First-principles data

We ran DFT-HSE06 on MgZn3S2Te2 (R3m) and found that its calculated smallest direct gap is 1.421 eV.
We ran evGW0@r2SCAN on silicon(IV) oxide (#1) and found that its calculated smallest direct gap is 9.633 eV. In the lab, SiO2 (P42/mnm) shows an optical gap of 8.75 eV (single crystal, 290 K, optical absorption threshold).
When MgO$_{2}$Zn (#123) is calculated with r2SCAN+D3(BJ), the calculated smallest direct gap is 3.713 eV. As measured, MgO2Zn (alloy, P63mc) has a band gap of 4.5 eV (film).
When BGaInP$_{3}$ (#156) (under biaxial strain of -0.5% in the (0001) plane) is calculated with DFT-HSE06, the calculated smallest direct gap is 0.936 eV, the energy relative to the unstrained cell is 0.569 meV/atom and the mean in-plane stress, positive in tension is -0.927 GPa.
When Ba4ClF7 (Pm) is calculated with DD-PBE0, the calculated smallest direct gap is 9.746 eV.
We ran DFT-HSE06 on InVO4 (Cmcm) (+1.6% uniaxial strain along [100]) and found that its calculated smallest direct gap is 4.669 eV.
When cubic strontium difluoride (#225) (applied [001]–[110] shear of +4.5%) is calculated with DFT-HSE06, the calculated smallest direct gap is 9.083 eV.
We ran DFT-HSE06 on SnSi2 (C2/m) (on the lattice of GeSi2) and found that its calculated smallest direct gap is 0.901 eV.